Calculated properties

self-consistent phonons (a learned potential corrected by r2SCAN, on DFT's structure as the potential relaxed it when warm) predicts that AlBaGeH (P3m1) (temperature: 300) has a vibrational contribution to the free energy at room temperature by SCPH with an interatomic potential corrected to the r2SCAN level of 26.1 meV per atom, a lattice vibrational entropy at room temperature (SCPH, ML force field corrected to r2SCAN) of 108.4 J/(mol K) and a dynamical stabilization temperature (SCPH, r2SCAN-corrected potential) of 0.0 K.

Experimentally, Au (Fm-3m) at ambient pressure has a linear thermal expansion coefficient of 14.2 10⁻⁶/K (at STP) and a Grüneisen parameter of 2.95 (295 K, thermodynamic definition). Experimentally, Au (fcc, Fm-3m) at ambient pressure has a heat capacity of 25.5 J/(mol K) (273 to 373 K) and a standard entropy of 47.4 J/(mol K) (298 K). DFT (PBEsol) predicts that face-centered cubic Au (at 3 gigapascals) has an average linear CTE at room temperature of 12.75 10⁻⁶/K, an overall Grueneisen parameter (T = 300 K) of 3.024, a molar heat capacity at constant pressure and 300 K of 25.50 J/(mol K) and an entropy at 298.15 K of 46.64 J/(mol K).

As measured, TaN (phase not stated) has a standard entropy of 42.7 J/(mol K) (298 K). PET-OMAD-S (machine-learned potential) gives theta-TaN (P-6m2) an entropy at 298.15 K of 37.20 J/(mol K).

Experimentally, Ga2Se3 (cubic zinc blende with disordered cation vacancies, F-43m) has a heat capacity of 120.6 J/(mol K) (powder, 298 K, Tian-Calvet and relaxation calorimetry) and a standard entropy of 183.2 J/(mol K) (powder, 298 K, integration of measured heat capacity). Experimentally, Ga2Se3 (monoclinic, Cc) has a linear thermal expansion coefficient of 8.9 10⁻⁶/K. DFT (PBEsol) gives Ga2Se3 (R-3c) a lowest ω_opt(Γ) (< 0 if imaginary) of 52.94 cm^-1, an average linear CTE at room temperature of 13.30 10⁻⁶/K, an overall Grueneisen parameter (T = 300 K) of 1.568, a molar heat capacity at constant pressure and 300 K of 122.00 J/(mol K) and an entropy at 298.15 K of 190.30 J/(mol K).

PET-OMat, harmonic (on a structure that the potential relaxed and DFT didn't) predicts that TaH (Cccm) (element: H) has an edge ratio ν_high/ν_low of the lowest-lying vibrational band gap predicted by an ML potential (1 for a gapless spectrum) of 5.08, a vibrational zero-point energy calculated with a machine learning force field of 133.5 meV per atom, a harmonic lattice entropy at 298 K from ML force field phonons of 40.2 J/(mol K), a harmonic heat capacity at 298 K by a learned potential of 26.0 J/(mol K), a MLIP-predicted mean hydrogen phonon frequency of 1308 cm^-1 and a MLIP-predicted per-axis RMS thermal displacement of H atoms at 298 K of 0.128 Å.

DFT-LDA gives B3 BeSe an average linear CTE at room temperature of 6.551 10⁻⁶/K, an overall Grueneisen parameter (T = 300 K) of 0.841, a molar heat capacity at constant pressure and 300 K of 39.16 J/(mol K) and an entropy at 298.15 K of 42.42 J/(mol K).

PBEsol, quasi-harmonic to first order, at constant pressure, with the electrons' part, if any gives Pb2Cd2TbNa3 (Fmm2) a PBEsol specific heat at constant pressure at room temperature of 204.0 J/(mol K).

PET-MAD, harmonic (on a structure that the potential relaxed and DFT didn't) gives Ta4CaH5 (I-4m2) (element: H) an edge ratio ν_high/ν_low of the lowest-lying vibrational band gap predicted by an ML potential (1 for a gapless spectrum) of 3.33, a vibrational zero-point energy calculated with a machine learning force field of 121.3 meV per atom, a harmonic lattice entropy at 298 K from ML force field phonons of 180 J/(mol K), a harmonic heat capacity at 298 K by a learned potential of 135 J/(mol K) and a MLIP-predicted mean hydrogen phonon frequency of 1151 cm^-1.

DFT (PBEsol) gives Pd2V (Immm) a lowest ω_opt(Γ) (< 0 if imaginary) of 141.0 cm^-1, an average linear CTE at room temperature of 9.453 10⁻⁶/K, an overall Grueneisen parameter (T = 300 K) of 2.187, a molar heat capacity at constant pressure and 300 K of 73.44 J/(mol K) and an entropy at 298.15 K of 95.88 J/(mol K).

DFT-LDA predicts that AlBP2 (P-4m2) has an average linear CTE at room temperature of 3.342 10⁻⁶/K, an overall Grueneisen parameter (T = 300 K) of 0.602, a molar heat capacity at constant pressure and 300 K of 73.76 J/(mol K) and an entropy at 298.15 K of 63.88 J/(mol K).

PET-OMAD-S (machine-learned potential) gives ZnNaAs (P4/nmm) an entropy at 298.15 K of 112.20 J/(mol K).

DFT (PBEsol) predicts that ZrPtGe (F-43m) has a lowest ω_opt(Γ) (< 0 if imaginary) of 177.6 cm^-1, a one-third of the trace of the high-frequency dielectric tensor of 17.25, an average linear CTE at room temperature of 6.859 10⁻⁶/K, an overall Grueneisen parameter (T = 300 K) of 1.614, a molar heat capacity at constant pressure and 300 K of 71.37 J/(mol K) and an entropy at 298.15 K of 99.60 J/(mol K).

PET-OMAD-S (machine-learned potential) gives MgCdSe2 (P3m1) a lowest ω_opt(Γ) (< 0 if imaginary) of 36.27 cm^-1, an average linear CTE at room temperature of 3.292 10⁻⁶/K, a linear thermal expansion coefficient perpendicular to the c axis at room temperature of 5.277 10⁻⁶/K, a linear thermal expansion coefficient parallel to the c axis at room temperature of -0.678 10⁻⁶/K, an overall Grueneisen parameter (T = 300 K) of 0.326 and a molar heat capacity at constant pressure and 300 K of 94.48 J/(mol K).

When ZrC (B1, Fm-3m) at ambient pressure is measured, the heat capacity is 37.8 J/(mol K). When ZrC (Fm-3m) at ambient pressure is measured, the linear thermal expansion coefficient is 6.82 10⁻⁶/K and the standard entropy is 7.96 cal/(mol K) (single crystal, 298.15 K). PET-OMAD-S (machine-learned potential) gives rock-salt ZrC (Fm-3m) (at 16 gigapascals) an average linear CTE at room temperature of 4.848 10⁻⁶/K, an overall Grueneisen parameter (T = 300 K) of 1.604, a molar heat capacity at constant pressure and 300 K of 36.56 J/(mol K) and an entropy at 298.15 K of 31.08 J/(mol K).

DFT (PBEsol) predicts that V2TaB6 (R-3m) has an average linear CTE at room temperature of 5.728 10⁻⁶/K, an overall Grueneisen parameter (T = 300 K) of 1.614, a molar heat capacity at constant pressure and 300 K of 143.55 J/(mol K) and an entropy at 298.15 K of 112.14 J/(mol K).

PET-OMAD-S (machine-learned potential) predicts that Ta2ScYO8 (P2) has an average linear CTE at room temperature of 3.208 10⁻⁶/K, an overall Grueneisen parameter (T = 300 K) of 0.404, a molar heat capacity at constant pressure and 300 K of 229.1 J/(mol K) and an entropy at 298.15 K of 234.0 J/(mol K).

PBEsol, harmonic, at constant volume gives BeTiB (Imma) an isochoric heat capacity at T = 298 K from harmonic lattice dynamics (DFT-PBEsol) of 49.2 J/(mol K).

DFT (PBEsol) predicts that CdHgS2 (P3m1) has an entropy at 298.15 K of 160.32 J/(mol K).

PBEsol, harmonic, at constant volume gives NaK2P (Cmcm) (element: Na) an isochoric heat capacity at T = 298 K from harmonic lattice dynamics (DFT-PBEsol) of 96.4 J/(mol K).

DFT (PBEsol) gives BNO4 (I-4) a lowest ω_opt(Γ) (< 0 if imaginary) of 303.3 cm^-1, an average linear CTE at room temperature of 5.764 10⁻⁶/K, an overall Grueneisen parameter (T = 300 K) of 0.779, a molar heat capacity at constant pressure and 300 K of 75.96 J/(mol K) and an entropy at 298.15 K of 50.256 J/(mol K).

r2SCAN+rVV10, quasi-harmonic to first order, at constant pressure, with the electrons' part, if any gives PrSbTe (P4/nmm) a C_p(300 K) from r2SCAN of 75.0 J/(mol K).

r2SCAN+rVV10, harmonic, at constant volume predicts that FrBHBr3 (Pnma) has a harmonic heat capacity at 298 K by r2SCAN of 117.0 J/(mol K).

Measurements on ZnS (F-43m) find a linear thermal expansion coefficient of 6.36 10⁻⁶/K (zincblende, 300 K), a Grüneisen parameter of -0.14 (zincblende, low-temperature limit, from thermal expansion), a heat capacity of 46.2 J/(mol K) (sphalerite, 273 to 373 K, mean over 0-100 C) and a standard entropy of 57.7 J/(mol K) (cubic, 298 K). PET-OMAD-S (machine-learned potential) gives sphalerite (ZnS) an average linear CTE at room temperature of 6.243 10⁻⁶/K, an overall Grueneisen parameter (T = 300 K) of 0.731, a molar heat capacity at constant pressure and 300 K of 45.22 J/(mol K) and an entropy at 298.15 K of 58.96 J/(mol K).

PET-OMAD-S (machine-learned potential) gives antifluorite Na2Se an average linear CTE at room temperature of 31.20 10⁻⁶/K, an overall Grueneisen parameter (T = 300 K) of 1.448, a molar heat capacity at constant pressure and 300 K of 74.94 J/(mol K) and an entropy at 298.15 K of 113.34 J/(mol K).

When SrCl2O8 (phase not stated) is measured, the standard entropy is 248 J/(mol K) (298 K). r2SCAN, harmonic gives SrCl2O8 (C2/m) a first phonon band gap edge ratio from r2SCAN (upper/lower, 1 when there is no gap) of 2.16, a r2SCAN ZPE of 90.8 meV per atom, a harmonic vibrational entropy at 298 K from r2SCAN of 232 J/(mol K) and a harmonic heat capacity at 298 K by r2SCAN of 178 J/(mol K).

PET-MAD, by thermodynamic integration gives Cu2TiP2 (P-3m1) a melting temperature from a universal interatomic potential of 1334 K, a latent heat of fusion (universal MLIP) of 68.0 kJ/mol and a volume change on fusion calculated with a universal interatomic potential of 1.8 %.

r2SCAN, harmonic, at constant volume gives half-Heusler LiCdP (F-43m) a harmonic heat capacity at 298 K by r2SCAN of 67.8 J/(mol K).

r2SCAN, quasi-harmonic to first order, at constant pressure predicts that pyrochlore Zr2La2O7 has a C_p(300 K) from r2SCAN of 228 J/(mol K).

When AlNi (Pm-3m) at ambient pressure is measured, the linear thermal expansion coefficient is 15.3 10⁻⁶/K (mean up to 1000 C) and the heat capacity is 45.9 J/(mol K) (300 K). When AlNi (cubic, Pm-3m) at ambient pressure is measured, the standard entropy is 54.1 J/(mol K) (298 K). PET-OMAD-S (machine-learned potential) gives B2 AlNi (Pm-3m) (at 5 gigapascals) an average linear CTE at room temperature of 12.36 10⁻⁶/K, an overall Grueneisen parameter (T = 300 K) of 2.056, a molar heat capacity at constant pressure and 300 K of 45.16 J/(mol K) and an entropy at 298.15 K of 50.14 J/(mol K).

PBEsol, harmonic, at constant volume gives Pd2LiSi (Fm-3m) an isochoric heat capacity at T = 298 K from harmonic lattice dynamics (DFT-PBEsol) of 87.6 J/(mol K).

PBEsol, quasi-harmonic to first order, at constant pressure, with the electrons' part, if any gives Au5Ba (P6/mmm) a PBEsol specific heat at constant pressure at room temperature of 154.2 J/(mol K).

PET-OMAD-S (machine-learned potential) predicts that Cu2CaSi2 (I4/mmm) has a lowest ω_opt(Γ) (< 0 if imaginary) of 118.1 cm^-1, an average linear CTE at room temperature of 14.24 10⁻⁶/K, an overall Grueneisen parameter (T = 300 K) of 1.714, a molar heat capacity at constant pressure and 300 K of 115.10 J/(mol K) and an entropy at 298.15 K of 139.60 J/(mol K).